Calculated properties

Q: What does DFT (PBEsol) give for N substituting for C in CoMnCTe (space group Pmn21) (1 in 8)?
A: The lattice parameter a is 2.944 Å, the lattice parameter b is 6.765 Å, the cell length c is 5.450 Å, the ⟨dNN⟩ (dopant site, 5-fold coordination) is 1.925 Å and the relative change in volume per atom is -0.226 %.

Q: What does HSE06, of the electrons alone, at long wavelengths give for NbBiPb2O6 (space group #146)?
A: The birefringence is 0.148 and the real part of the refractive index is 2.280.

Q: What does r²SCAN+rVV10 give for RbCr2AsTe2 (space group P-6m2)?
A: The magnetic moment per atom is 0.00 μB per atom.

Q: What does r²SCAN, from the Fermi surface give for CuThPO (space group #129)?
A: The ⟨ħω_p⟩ is 0.75 eV.

Task: estimate the r²SCAN+U+rVV10 result for FeCsGeO4 (space group #216).
Answer: D_calc 3.81 g/cm3

Q: What does PBE+D3(BJ) give for a sheet of NbSTe (space group R3m) (2 layers)?
A: The cleavage energy is 0.68 J/m^2.

Task: estimate the DFT (PBE) result for HfGeSiO6 (space group #3) (remark: doubtful).
Answer: direction-averaged hole mass mh (harmonic mean) 2.646 m0

Q: What does HSE06 hybrid DFT give for Li2BeC2N4 (space group #134)?
A: The calculated energy band gap is 5.34 eV.

Task: estimate the DFT (PBEsol) result for antifluorite rubidium sulfide (2 GPa) (remark: without LO-TO splitting).
Answer: highest-frequency Γ mode without LO–TO splitting 176 cm^-1

Q: What does DFT (PBEsol) give for B1 potassium bromide (6 GPa) (remark: doubtful)?
A: The directionally averaged linear coefficient of thermal expansion (CTE) at 300 K is 13.44 ×10⁻⁶ K⁻¹ and the heat-capacity-weighted average of the mode Grüneisen parameters at 300 K is 1.195.
Experiment gives KBr (Fm-3m) at ambient pressure a linear thermal expansion coefficient of 43 10⁻⁶/K (293 to 333 K) and a Grüneisen parameter of 1.68 (298.15 K, thermodynamic).

Task: estimate the EAM (force field) result for Al2CuCo (space group #225).
Answer: Voigt–Reuss–Hill shear modulus 21.19 GPa, Young's modulus (Voigt–Reuss–Hill average) 58.43 GPa, elastic stiffness coefficient c11 82.43 GPa, elastic stiffness coefficient c12 79.08 GPa, elastic stiffness coefficient c44 62.83 GPa and Hill-averaged Poisson ratio 0.379

Q: What does r2SCAN meta-GGA give for HfSr2O4 (space group #14)?
A: The V/N is 15.2 Å³/atom.

Task: estimate the DFT (PBEsol) result for Hf2ZrC2N (space group I4mm).
Answer: elastic stiffness coefficient c33 570.8 GPa, elastic stiffness coefficient c44 180.8 GPa, Hill-averaged Poisson ratio 0.196, vL (polycrystal) 6.882 km s⁻¹, isotropic aggregate VS 4.233 km s⁻¹ and Debye characteristic temperature from elastic data 605.8 K

Q: What does r²SCAN+rVV10 give for Pb2TlKS3 (space group #2)?
A: The formation energy is -0.73 eV per atom.

Task: estimate the r2SCAN meta-GGA result for NaNO2 (sodium nitrite) (space group #15).
Answer: formation energy -0.93 eV per atom
In the lab, NaNO2 (Imm2) shows a formation enthalpy of -358.65 kJ/mol (298 K).

Q: What does r²SCAN+rVV10 give for Cs2Ag3I7 (space group Pm)?
A: The magnetic moment per atom is 0.00 μB per atom.